- KHg(CN)₂Cl·H₂O in Pnma: r2SCAN+rVV10 (remark: without LO-TO splitting) top zone-centre optical mode 3797 cm-1
- Sr2CaPd3Si6 in C2/m: DFT (PBEsol) (remark: without LO-TO splitting) top zone-centre optical mode 332 cm-1
- TaCu2 in I4/mmm: EAM (force field) (remark: without LO-TO splitting) top zone-centre optical mode 232 cm-1
- WC-type zirconium monosulfide in P6̄m2: HISS (remark: without LO-TO splitting) top zone-centre optical mode 341 cm-1
- HgAlSeI in P3m1: SevenNet-0 (machine-learned potential) (remark: doubtful: it relaxed to a cell whose proportions differ from the given one's by over 8%; without LO-TO splitting) top zone-centre optical mode 424 cm-1
- Ba₅Te₃SSe in Cm, +1.8% shear strain between [001] and [010]: DFT (PBEsol) (remark: without LO-TO splitting) top zone-centre optical mode 168 cm-1
- SrCaO₂ in P4/mmm, at 8 GPa: r2SCAN meta-GGA (remark: without LO-TO splitting) top zone-centre optical mode 420 cm-1
- ZrRhPdPt in Pmmm: HSE06 hybrid DFT (remark: without LO-TO splitting) top zone-centre optical mode 206 cm-1
- LiMgCoPb in F-43m: MACE-MPA-0 (machine-learned potential) (remark: without LO-TO splitting) top zone-centre optical mode 335 cm-1
- Mg2PbSiBi4 in I-4: PET-OMat-S (machine-learned potential) (remark: without LO-TO splitting) top zone-centre optical mode 280 cm-1
- YCuInAl₄ in P4/mmm: SevenNet-l3i5 (machine-learned potential) (remark: without LO-TO splitting) top zone-centre optical mode 308 cm-1
- Hf₄Nb₄Mo in I4/mmm: PET-OMat-S (machine-learned potential) (remark: without LO-TO splitting) top zone-centre optical mode 200 cm-1
- L10 VIr in P4/mmm, +0.5% biaxial strain in the (100) plane: MACE-MPA-0 (machine-learned potential) (remark: without LO-TO splitting) top zone-centre optical mode 211 cm-1
- Ca4Ir6O19 in I23: r2SCAN meta-GGA (remark: has imaginary modes; without LO-TO splitting) top zone-centre optical mode 692 cm-1
- Bi2RuO5 in P21/c: PBEsol+U (remark: without LO-TO splitting) top zone-centre optical mode 683 cm-1
- Ag2CaPbCl6 in R3: DFT (PBEsol) (remark: without LO-TO splitting) top zone-centre optical mode 229 cm-1
- NbVP in Pnma: r2SCAN meta-GGA (remark: without LO-TO splitting) top zone-centre optical mode 447 cm-1
- Pt₂CuAl in Pmmm: HSE06 hybrid DFT (remark: without LO-TO splitting) top zone-centre optical mode 300 cm-1
- β-tantalum oxynitride in P2₁/c: r2SCAN meta-GGA (remark: without LO-TO splitting) top zone-centre optical mode 845 cm-1; vs experiment: highest zone-centre phonon 835 cm⁻¹ (powder, Raman at ambient conditions)
- Ti₂Cu in I4/mmm: r2SCAN meta-GGA (remark: without LO-TO splitting) top zone-centre optical mode 299 cm-1
- Hf₂VMo₂ in R3̄m: PET-OMAD-S (machine-learned potential) (remark: without LO-TO splitting) top zone-centre optical mode 223 cm-1
- TiCoSi in P2₁/m: DFT (PBEsol) (remark: without LO-TO splitting) top zone-centre optical mode 455 cm-1
- Ni2B in I4/mcm, at 8 GPa: DFT (PBEsol) (remark: without LO-TO splitting) top zone-centre optical mode 526 cm-1
- C₁₆H₈N₂ in P1̄, at 1 GPa: r2SCAN+D3(BJ) (remark: without LO-TO splitting) top zone-centre optical mode 3219 cm-1
- LaLuPt2 in Amm2: HSE06 hybrid DFT (remark: without LO-TO splitting) top zone-centre optical mode 135 cm-1
- CsTlIn₂Cl₄ in P2/m: r2SCAN meta-GGA (remark: without LO-TO splitting) top zone-centre optical mode 154 cm-1
- MgSc₂Te₄ in R3̄m: PET-MAD-S 1.6+D3(BJ) (machine-learned potential) (remark: without LO-TO splitting) top zone-centre optical mode 267 cm-1
- D022 VNi3 in I4/mmm: MEAM (force field) (remark: without LO-TO splitting) top zone-centre optical mode 426 cm-1
- K₃SiF₇ in P4/mbm: r2SCAN meta-GGA (remark: without LO-TO splitting) top zone-centre optical mode 779 cm-1
- NbSnS2Se2 in P-6m2, at 0.5 GPa: HSE06+D3(BJ) (remark: without LO-TO splitting) top zone-centre optical mode 385 cm-1
- In₂Ga₂P₃As in Cmm2: DFT (PBEsol) (remark: without LO-TO splitting) top zone-centre optical mode 333 cm-1
- PbMgSSe in R3m: PET-MAD-S 1.6 (machine-learned potential) (remark: without LO-TO splitting) top zone-centre optical mode 230 cm-1